Simulation summary

LaRhIn2 (Cmcm), (010) surface, ending in La over 2 In by r²SCAN → outward relaxation of surface La atoms relative to the slab center -0.25 Å
Ca₄Al₆O₁₂S (I-43m, cubic) by r²SCAN → highest thickness-shear piezoelectric coupling K² 8.3 %, maximum e31,f 0.54 C m⁻², (e31,f²/ε)_max 4.4 GPa
TlV₃O₈ (P2₁/m, monoclinic) by r²SCAN → per-atom electron population of the occupied Tl(6s) states 1.9, normalized first moment of the occupied Tl 6s projected density of states about the VBM -1.94 eV, per-atom electron population of the occupied Tl(6p) states 0.4, normalized first moment of the occupied Tl 6p projected density of states about the VBM -3.02 eV, per-atom electron population of the occupied V(3d) states 2.9, normalized first moment of the occupied V 3d projected density of states about the VBM -3.45 eV
Hf₅ZrGa₂O₂ (Amm2, orthorhombic) by r2SCAN+D3(BJ)-ATM → E_f -1.42 eV atom⁻¹
Ca₂Ni (I4/mcm, tetragonal) by PET-OMat-S (machine-learned potential) → lowest zone-centre optic mode frequency (negative when imaginary) -81.58 cm^-1
LaMnSiO₅ (C2/c, monoclinic) by r²SCAN → modulus of rigidity (G) 60 GPa, Young's modulus 157 GPa
monolayer WSSe (Se side down) on Co(10-10) by r2SCAN+rVV10 → work per unit area to rigidly separate the interface 0.928 J/m2, vertical distance between the monolayer and the surface 2.31 Å, WF of the contact 4.84 eV, vacuum level shift on adding the 2D layer -0.00812 eV
GaSe (gallium(II) selenide) (P-6m2, hexagonal), evaluated at temperature T = 600 K by r2SCAN+rVV10 → lattice contribution to the thermal conductivity 8.0 W/(m·K), lattice thermal conductivity κl in the absence of isotopic disorder 8.2 W/(m·K), lattice thermal conductivity including grain-boundary scattering (100 nm grains) 4.7 W/(m·K), phononic thermal diffusivity 4.8 mm²/s, isochoric heat capacity Cv 1.66 MJ/(m³ K), anharmonic linewidth/frequency (heat-capacity-weighted, %) 1.7
SrWO₄ (strontium tungsten oxide) (P4/nbm, tetragonal), nitrogen substitutional on oxygen (NO) by r2SCAN with HSE06 band edges (remark: further charges may be stable) → transition level ε(3+/2+) measured down from the CBM 4.42 eV, transition level ε(2+/1+) measured from the VBM 1.27 eV, transition level ε(2+/1+) measured down from the CBM 4.07 eV, transition level ε(0/1−) measured from the VBM 2.67 eV, transition level ε(0/1−) measured down from the CBM 2.67 eV
MgCdTe₂ (R3m, rhombohedral), ε_[0001] = -3%, uniaxial by PBEsol → cell volume per atom 33.4 Å^3/atom
α-TeO2 (P41212), self-trapped hole by r²SCAN → polaron binding energy 0.36 eV, Et − Ev 0.94 eV, lattice deformation energy 0.58 eV
CsSmO₂ (P6₃/mmc, hexagonal) by r²SCAN (remark: 4f levels left out) → E_hull 0.0 meV/atom, theoretical density 6.70 g/cm³
SiTe2 (Ibam), +1.5% biaxial strain in the (001) plane, other dimensions held by rVV10 (remark: without LO-TO splitting) → maximum zone-center phonon frequency (no LO-TO splitting) 381 cm^-1
TaV₄W₅ (P4/mmm, tetragonal) by r²SCAN → bulk modulus K 257 GPa
Ba₂Sc₂Sb₂S (I4/mmm, tetragonal) by r2SCAN+rVV10 → mean Bader effective charge QB of Ba 1.18 e, mean Bader effective charge QB of Sc 1.53 e, mean Bader effective charge QB of Sb -1.88 e, mean Bader effective charge QB of S -1.66 e
NaSc4F12 (I4/mmm) by HSE06 → computed band gap Eg 0.00 eV
Ti₅CO₂N₂ (R-3m, rhombohedral) by r²SCAN → cell volume per atom 9.8 Å^3/atom
Ag₂IrO₅ (C2/c, monoclinic) by r²SCAN → principal EFG component Vzz at the Ag site 4.86 ×10²¹ V/m²
La₁₂Ru₂Pt₅ (C2/m, monoclinic) by r²SCAN → per-atom electron population of the occupied La(5d) states 2.1, occupied La 5d band centre relative to EF -2.03 eV, per-atom electron population of the occupied La(4f) states 0.2, occupied La 4f band centre relative to EF -2.22 eV, per-atom electron population of the occupied Ru(4d) states 7.4, occupied Ru 4d band centre relative to EF -2.24 eV
MgMn₂(PO₄)₂F₂ (P-1, triclinic) by r2SCAN+U → magnetization M 0.00 μB/atom
NaZn2AlS4 (I-42m) by r2SCAN+rVV10 → magnetization M 0.00 μB/atom
Na3Ca3IO8 (R-3m) by r²SCAN → E_f -2.04 eV atom⁻¹
Mo₄Ni (Fmmm, orthorhombic) by SOGGA → cell volume per atom 14.3 Å^3/atom
Sr₄LaTe₅ (I4/mmm, tetragonal) by r2SCAN+rVV10 → nearest-neighbour bond length d(La–Te) 3.27 Å, nearest-neighbour bond length d(Sr–Te) 3.30 Å
NiSb₂ (nickel diantimonide) (Fm-3m, cubic) by SevenNet-l3i5 (machine-learned potential) → cell volume per atom 22.1 Å^3/atom; vs lab value: NiSb2 (Pnnm): volume 19.00 Å³/atom (diffraction)
C18H14O2 (P-1) by r2SCAN+rVV10 → conduction-band effective mass 3.20 m₀
BaPdZnSb2 (P4/nmm) by r2SCAN+rVV10 → modulus of rigidity (G) 29.8 GPa, Young's modulus 77.8 GPa, Poisson's ratio 0.31, theoretical density 7.38 g/cm³, inverse volume compressibility 66.6 GPa, AU 0.36
Nb₂Ru₃Sn₂ (R3m, rhombohedral), strained +2.25% in shear between [1-100] and [11-20] by HSE06 → computed band gap Eg 0.65 eV
In₂PbF₄ (I4/mmm, tetragonal), sheet, 1L by r²SCAN (remark: doubtful: it includes the strain energy of another functional's geometry) → E_f -2.11 eV atom⁻¹
RbI₃ (rubidium triiodide) (Pnma, orthorhombic), selenium substitutional on iodine (SeI), Wyckoff position 4c at (0.13, 0.25, 0.54), chemical potentials set by the host's decomposition phases by r2SCAN+rVV10 with HSE06 band edges → formation energy at the VBM for charge state +1 -0.04 eV, formation energy at the VBM for charge state 0 0.99 eV, formation energy at the VBM for charge state -1 2.04 eV
Co₉Ge₄B₂ (I-42m, tetragonal) by PBEsol+DMFT at 600 K with a fixed double counting → smaller of the magnetic-ion shares of the valence and conduction band edge states in DMFT, taken as 0 when no gap exists or a wide band sets it 0.00 %
CrGeAsO (Pmc21) by r²SCAN → per-atom electron population of the occupied As(4s) states 1.6, occupied As 4s band centre relative to EF -11.47 eV, per-atom electron population of the occupied As(4p) states 3.8, occupied As 4p band centre relative to EF -3.55 eV, per-atom electron population of the occupied O(2p) states 4.9, occupied O 2p band centre relative to EF -5.29 eV